Simulation summary

Crystal & Space group & Case & Method & Remark & Result & measured \\
\hline
CsRbZn$_{2}$SbP & P$\bar{3}$m1, No. 164 & superlattice with 2/2 periodicity & PET-OMat-S (machine-learned potential) & - & polycrystalline shear modulus in the Voigt-Reuss-Hill approximation 17.53 GPa; VRH-averaged elastic modulus E 43.13 GPa; second-order elastic constant C$_{11}$ 72.48 GPa; second-order elastic constant C$_{12}$ 19.41 GPa; second-order elastic constant C$_{13}$ 8.70 GPa; second-order elastic constant C$_{33}$ 37.08 GPa & - \\
SrLaMnNbO6 & Pc & - & r²SCAN+U and HSE06 & - & maximum thickness-shear-mode (TSM) coupling coefficient k² 0.7 %; thin-film piezo coefficient e31f (max.) 0.42 C m⁻²; energy harvesting figure of merit in the optimum orientation 0.66 GPa & - \\
K2Cu3MgF12 & R-3m & - & r²SCAN & - & formation energy from the elements -2.42 eV atom⁻¹ & - \\
Sr$_{3}$SeO$_{6}$ & P2$_{1}$/c, No. 14 & - & r²SCAN shifted to the HSE06 gap & - & refractive index n (λ → ∞) 1.84; electronic contribution to the dielectric constant 3.39; index of refraction at 589 nm 1.87; long-wavelength birefringence 0.008; optical birefringence at 589 nm 0.009; Abbe number (ν$_{d}$) 49 & - \\
La$_{4}$As$_{3}$ & I$\bar{4}$3d, No. 220 & - & r²SCAN & - & incompressibility 65 GPa & - \\
Zr2PdAuGa2 & P-3m1 & 2 + 2 superlattice & r²SCAN & - & V/N 17.7 Å^3/atom & - \\
K3CeP2S8 & P21/c & (12-1) surface, ending in K4S2 over K2Ce2S10 & r²SCAN+rVV10 & - & on-site magnetic moment μ of the outermost Ce atoms 1.00 Bohr magnetons & - \\
nickel(II) pyrovanadate (Ni$_{2}$V$_{2}$O$_{7}$) & P2$_{1}$/c, No. 14 & - & r²SCAN+U & the magnetic order is undecided & largest atomic magnetic moment 1.69 Bohr magnetons; saturation magnetization 0.00 T; magnetic energy difference ΔE = E$_{other}$ − E$_{FM}$ (lowest-energy other order) -3 meV per magnetic atom & - \\
BiSbAs & Cm, No. 8 & - & r²SCAN+rVV10 & - & Fermi-level density of states 0.067 per eV per atom & - \\
Rb$_{4}$Ce$_{3}$InS$_{8}$ & R$\bar{3}$m, No. 166 & - & r²SCAN+rVV10 & - & calculated VBM–CBM gap 0.00 eV & - \\
Zr$_{2}$MoAu & P4/mmm, No. 123 & - & vdW-DF3-opt2 & - & calculated VBM–CBM gap 0.00 eV & - \\
trigonal potassium lithium sulphate & - & - & r²SCAN & - & n (E ⊥ c) 1.478; n$_{c}$ 1.480 & KLiSO4 (hexagonal, P63): refractive index 1.4703 (at 656.3 nm, in the basal plane), refractive index 1.4717 (at 589 nm, along c) \\
Cu2MgSiTe4 & I-4, tetragonal & - & PET-MAD-S 1.6 (machine-learned potential) & - & lowest optical phonon frequency at Γ (imaginary shown as negative) 53.22 cm^-1 & - \\
hexagonal MoS$_{2}$(0001) on 4H SiC(0001)A & - & - & r²SCAN+rVV10 & - & ideal work of adhesion 1.12 J/m2; distance between the closest film and substrate atoms 2.35 angstrom; interfacial dipole step Δ$_{dip}$ 1.21 eV & - \\
YZn$_{2}$Ga$_{2}$ & I4/mmm, No. 139 & - & r²SCAN & - & nearest-neighbour spacing d(Ga–Ga) 2.42 angstrom; d$_{NN}$(Zn–Ga) 2.52 angstrom; d$_{NN}$(Y–Ga) 3.13 angstrom & - \\
ordered Ba0.5Ca0.5O & Pnma, No. 62 & (010) surface, slab thickness = 7.3 Å & HSE06 & - & calculated VBM–CBM gap 2.54 eV & - \\
Y$_{2}$Ni$_{4}$CuGe$_{3}$ & P$\bar{4}$m2, No. 115 & - & r²SCAN & - & elastic tensor component C$_{11}$ 204 GPa; elastic tensor component C$_{12}$ 66.8 GPa; elastic tensor component C$_{13}$ 128 GPa; elastic tensor component C$_{33}$ 171 GPa; elastic tensor component C$_{44}$ 56.2 GPa; elastic tensor component C$_{66}$ 28.8 GPa & - \\
galena (PbS) & Fm-3m & Tl on Pb's site, in the growth that favours it most & r²SCAN+rVV10 with HSE06 band edges & - & defect formation energy E^f for a mid-gap Fermi level -0.23 eV & - \\
SrMg$_{2}$Ti$_{2}$O$_{7}$ & Imm2, No. 44 & - & r²SCAN & - & m$_{e}$* along a 0.86 m_0; electron m* (∥ c) 9.4 m_0; conduction-band effective mass along b 17 m_0 & - \\
BaHfN$_{2}$ & P4/nmm, No. 129 & - & HSE06 & - & calculated lowest direct bandgap 2.32 eV; calculated band gap in the presence of spin-orbit coupling 2.21 eV; calculated minimum vertical band gap in the presence of SOC 2.21 eV & smallest direct gap 2.18 eV (298 K, diffuse reflectance), band gap 2.17 eV (polycrystal, optical absorption edge) \\
Cd2P2O7 & P-1 & neutral P vacancy (site 2 of 2), 44-atom cell, from the pure elements & r²SCAN & - & formation enthalpy 11.55 eV & - \\
Li$_{2}$SrGeS$_{4}$ & I$\bar{4}$2m, No. 121 & Sr(3d) photoemission peak, reference: strontium, in space group 225 & r²SCAN & - & binding energy relative to the valence band maximum 132.90 eV; shift in binding energy -1.30 eV; initial-state shift -2.71 eV; final-state contribution to the core-level shift 1.40 eV & - \\
K$_{2}$NaMgBr$_{5}$ & Cmc2$_{1}$, No. 36 & - & r²SCAN+rVV10 shifted to the HSE06 gap & - & photon energy at which the direct absorption coefficient reaches 1 μm⁻¹ 5.16 eV; calculated excess of the optical onset over the energy gap 0.06 eV; photon energy at which the direct absorption coefficient reaches 10 μm⁻¹ 6.31 eV; direct absorption coefficient at 589 nm 0.00 per μm; ideal solar cell efficiency η (thickness L = 0.5 μm, direct absorption) 0.0 % & - \\
aluminium monosulfide (AlS) & R$\bar{3}$m, No. 166 & - & r²SCAN+rVV10 & - & incompressibility 35 GPa & - \\
Ag(100) on LaCuO$_{2}$(01$\bar{1}$2) & - & - & r²SCAN+rVV10 & - & shortest nearest-neighbor distance across the interface 2.32 angstrom; interface dipole (ID) 1.36 eV & - \\
La$_{3}$Ga$_{2}$ & I4/mmm, No. 139 & - & HSEsol & - & calculated VBM–CBM gap 0.00 eV & - \\
NaMgIn(SO$_{4}$)$_{3}$ & R3c, No. 161 & - & r²SCAN & - & d$_{NN}$(S–O) 1.46 angstrom; d$_{NN}$(Mg–O) 2.05 angstrom; d$_{NN}$(In–O) 2.09 angstrom; d$_{NN}$(Na–O) 2.42 angstrom & - \\
LiAg$_{3}$Br$_{4}$ & I$\bar{4}$2m, No. 121 & - & r²SCAN+rVV10 & - & E_above_hull 62 meV/atom; cohesive energy 2.83 eV atom⁻¹; D$_{calc}$ 4.79 g/cc & - \\
HfZrGe2O8 & I-4m2 & holes & HSE06 + SOC & - & S (300 K, doping 1e+18 cm⁻³) 730 μV/K; S (300 K, doping 1e+19 cm⁻³) 532 μV/K; S (300 K, doping 1e+20 cm⁻³) 337 μV/K; S (300 K, doping 1e+21 cm⁻³) 157 μV/K & - \\
C$_{10}$H$_{9}$Cl$_{2}$N$_{3}$O$_{5}$ & P$\bar{1}$, No. 2 & - & r²SCAN+rVV10 shifted to the HSE06 gap & - & refractive index for 589 nm light polarised at an angle of 11° to the a-axis 1.59; index of refraction at 589 nm along a principal axis tilted 18° from b 2.01; refractive index n for 589 nm light polarised at 39° to the c axis 2.44 & - \\
Ba3Mg2Zn4 & C2/m & - & r²SCAN & - & width of the hyperbolic region 0.00 eV; absorptive part ε$_{2}$ of the interband dielectric function averaged from 800 to 2500 nm 44 & - \\
RbHgAlF$_{6}$ & P312, No. 149 & - & N12 & - & V/N 17.5 Å^3/atom & - \\